DFT results

Ta$_{2}$SrBa$_{3}$Se$_{9}$ in P$\bar{3}$m1 by r²SCAN -> formation energy -1.57 eV/atom
AlScSi$_{2}$ in P$\bar{3}$m1 by GGA-PBEsol -> formation energy -0.39 eV/atom
In$_{9}$Cd$_{5}$Ni$_{21}$Sb$_{7}$ in P3 by r²SCAN -> formation energy -0.01 eV/atom
Sr2MnMoO6 in I4/m by r²SCAN+U -> formation energy -2.65 eV/atom
Ag$_{2}$IrBa$_{8}$ in C2/m by r²SCAN+rVV10 -> formation energy -0.14 eV/atom
SnMoY in P4/nmm by GGA-PBEsol -> formation energy -0.30 eV/atom
SnRhLa$_{4}$ in P2$_{1}$/m by r²SCAN -> formation energy -0.64 eV/atom
InAg$_{3}$Au$_{2}$ in P$\bar{6}$m2 by SOGGA -> formation energy 0.00 eV/atom
PtSn$_{2}$SSe$_{5}$ in P3m1 by optB88-vdW -> formation energy -0.37 eV/atom
X2-yttrium monosilicate by RPBE -> formation energy -3.20 eV/atom [experiment: formation enthalpy = -2868 kJ/mol, or -3.716 eV/atom (high-temperature drop solution calorimetry)]
Pd$_{2}$MoSi$_{3}$ in Pmc2$_{1}$ by r²SCAN -> formation energy -0.50 eV/atom
Hg2PaBr5 in I4/mmm by r²SCAN+rVV10 -> formation energy -1.08 eV/atom
BePb$_{2}$S$_{3}$ in Immm by GGA-PBEsol -> formation energy -0.43 eV/atom
Sn$_{2}$InTe$_{2}$Br in P2$_{1}$/m by r²SCAN+rVV10 -> formation energy -0.41 eV/atom
Mn$_{4}$CaO$_{8}$ in P$\bar{1}$ by r²SCAN+U -> formation energy -2.16 eV/atom
PtY$_{6}$Se$_{5}$ in C2/m by r²SCAN -> formation energy -1.95 eV/atom
Sn$_{3}$OsRu$_{5}$Mn$_{3}$ in P3m1 by r²SCAN -> formation energy -0.16 eV/atom
Co$_{4}$UB in P6/mmm by DFT-LDA (remark: doubtful: it includes the strain energy of another functional's geometry) -> formation energy -0.32 eV/atom
C$_{15}$H$_{17}$IO$_{3}$ in P$\bar{1}$ by r²SCAN+rVV10 -> formation energy -0.14 eV/atom
AuNiTa$_{6}$ in Pm$\bar{3}$ by r²SCAN -> formation energy -0.05 eV/atom
orthorhombic UMoO5 in Pcca by r²SCAN+U -> formation energy -2.75 eV/atom
Ca(AsF6)2 in I-42d by r²SCAN -> formation energy -2.71 eV/atom
Al$_{3}$CuAg$_{2}$WMo in Pm, 2 + 2 superlattice by r²SCAN -> formation energy 0.19 eV/atom
Ga$_{2}$AuNb$_{3}$ in Cmmm by r²SCAN -> formation energy -0.29 eV/atom
MoZrN2 in P-6m2 by RPA@r²SCAN -> formation energy -0.89 eV/atom
Ta$_{4}$AlGd$_{3}$O$_{12}$ in Pm by HSE -> formation energy -2.97 eV/atom
Ag$_{3}$PSe$_{4}$ in Pmn2$_{1}$ by HSE -> formation energy -0.20 eV/atom
TiGe2O6 in C2/c by r²SCAN -> formation energy -2.27 eV/atom
C$_{5}$H$_{5}$CoN$_{5}$O$_{3}$ in P$\bar{1}$ by r²SCAN+rVV10 -> formation energy -0.28 eV/atom
AlZnAg$_{2}$ in P4/mmm by r²SCAN -> formation energy -0.02 eV/atom
Ba6Pd2As in C2/m by r²SCAN+rVV10 -> formation energy -0.61 eV/atom
Ga$_{2}$C in P6$_{3}$/mmc by PET-MAD-S 1.6 (machine-learned potential) -> formation energy 0.42 eV/atom